DFT results

CaAl₂O₄ (space group P2₁/m) was studied in an estimate of Ce³⁺'s light (r2SCAN+U ΔSCF and a learned potential's force constants, scaled to measurement), where its estimated Eem (Ce³⁺, 5d→4f) equals 3.04 eV.
Within an estimate of Ce³⁺'s light (PBEsol ΔSCF and a learned potential's force constants, scaled to measurement), NaLiCa₂Lu₂Si₂O₈F₄ (space group Fdd2) is found to have an estimated Eem (Ce³⁺, 5d→4f) of 2.70 eV.
CaLa₄Si₃O₁₃ (space group P6₃) was studied in an estimate of Ce³⁺'s light (r2SCAN+U ΔSCF and a learned potential's force constants, scaled to measurement), where its estimated Eem (Ce³⁺, 5d→4f) equals 3.50 eV.
Within an estimate of Ce³⁺'s light (PBEsol ΔSCF and a learned potential's force constants, scaled to measurement), Gd(SO4)F (space group P21/c) is found to have an estimated Eem (Ce³⁺, 5d→4f) of 4.28 eV.
NaYSe₂ (space group Pmmn) was studied in an estimate of Ce³⁺'s light (PBEsol ΔSCF and a learned potential's force constants, scaled to measurement), where its estimated Eem (Ce³⁺, 5d→4f) equals 2.43 eV.
Rb4Sr2ZrNbO7N (space group Pc) was studied in an estimate of Ce³⁺'s light (r2SCAN+U ΔSCF and a learned potential's force constants, scaled to measurement), where its estimated Eem (Ce³⁺, 5d→4f) equals 1.78 eV.
Within an estimate of Ce³⁺'s light (PBEsol ΔSCF and a learned potential's force constants, scaled to measurement), Na2Ba3Sr3Ca2B6N12 (space group P-1) is found to have an estimated Eem (Ce³⁺, 5d→4f) of 2.26 eV.
Within an estimate of Ce³⁺'s light (r2SCAN+U ΔSCF and a learned potential's force constants, scaled to measurement), Ca₅Si₂N₆ (space group C2/m) (remark: in a strongly distorted host) is found to have an estimated Eem (Ce³⁺, 5d→4f) of 1.70 eV.
Sr₃CaHfO₆ (space group R3̄c) was studied in an estimate of Ce³⁺'s light (PBEsol ΔSCF and a learned potential's force constants, scaled to measurement), where its estimated Eem (Ce³⁺, 5d→4f) equals 1.85 eV.